| Formula | Space group | System | Functional | Remark | Result |
|---|---|---|---|---|---|
| trigonal BaMnP2S8 | P-3 | temperature: 600 K | r2SCAN | - | heat-carrier mean free path (median) 4.6 nm; v_median of heat-carrying phonons 2.2 km/s; median τph (heat carriers) 2.0 ps |
| Zr4GaC2P | P-6m2 | - | r2SCAN | - | electric field gradient (EFG) Vzz at phosphorus nuclei -0.66 ×10²¹ V/m²; P-site field-gradient asymmetry parameter 0.00 |
| Mo2SSeTe2 | R3m | +1.2% biaxial strain in the (0001) plane | r2SCAN+rVV10 | - | lowest ω_opt(Γ) (< 0 if imaginary) 26.31 cm-1 |
| triclinic In5SnSb3Te | P1 | - | Boltzmann equation in r2SCAN+rVV10 | - | ratio of coherence conductivity κc to total lattice thermal conductivity κL at 300 K (BTE with the r2SCAN functional) 2.00 %; mean relative spectral width of the phonon modes at 300 K from Boltzmann transport theory at the r²SCAN level 1.40 % |
| 1L GaSe on a ZrSiTe electrode | - | - | r2SCAN+rVV10 with HSE06 band edges | this method failed a lab check: a barrier's change between two contacts, against spectra | φBn 1.541 eV; φBp 1.446 eV |
| trigonal Co6IrGe4 | P3m1 | - | HSE12 | doubtful: the cell isn't fully relaxed | net magnetization 0.93 μ_B/atom |
| trigonal Sc3I7Br | P3m1 | - | r2SCAN+rVV10 | - | plasma frequency ωp 1.32 eV; rms electron group velocity at EF 2.48 ×10⁵ m/s; resistivity–mean free path product (ρλ) 71.5 ×10⁻¹⁶ Ω m²; minimum plasma energy ħω_p 0.11 eV; ωp,max 1.62 eV; ρλ product along the best axis 47.8 ×10⁻¹⁶ Ω m² |
| tetragonal ordered Mg0.25Hg0.5Cd0.25S | I-42m | - | r2SCAN+rVV10 and r2SCAN | - | elastic modulus c11 74.0 GPa; elastic modulus c12 57.2 GPa; elastic modulus c13 56.2 GPa; elastic modulus c33 70.7 GPa; elastic modulus c44 22.5 GPa; elastic modulus c66 23.9 GPa |
| pyrochlore terbium ruthenate | - | - | r2SCAN | - | Weiss temperature neglecting the 4f magnetic moments -461 K |
| tetragonal ordered Mg0.25Cd0.25Zn0.5S | I-42m | temperature: 300 K | r2SCAN | - | lattice thermal conductivity κL of an individual 100 nm crystallite along the a axis 4.5 W/mK; phonon thermal conductivity in the b direction inside one 100 nm grain 4.5 W/mK; c-axis lattice thermal conductivity of a single 100 nm grain 3.6 W/mK |
| trigonal KTaMoO6 | P3 | - | r2SCAN | - | calculated smallest same-k valence-to-conduction gap with SOC 3.58 eV |
| hexagonal barium magnesium tantalate | P6_3/mmc | - | a hybrid's calculation of manganese's light (HSE06 ΔSCF on r2SCAN+U's structure, scaled to measurement) | - | Mn²⁺ emission energy 1.696 eV |
| trigonal CsTbCdCl6 | P312 | - | HSE06 | 4f levels left out | calculated band gap Eg 5.66 eV |
| (100) monoclinic Bi4O5Cl2 surface | P2_1/c | - | r2SCAN+rVV10 | - | valence band maximum below the vacuum level 7.08 eV |
| Fd-3m Bi2Sn2O7(110) on I-42d CuInS2(110) | - | - | r2SCAN+rVV10 with HSE06 band edges | - | valence band step from CuInS2 to Bi2Sn2O7 -2.64 eV; conduction band step from CuInS2 to Bi2Sn2O7 -0.323 eV |
| rhombohedral V5C4N | R-3m | with the lattice vectors of Nb5C4N | PBEsol | - | calculated band gap Eg 0.00 eV |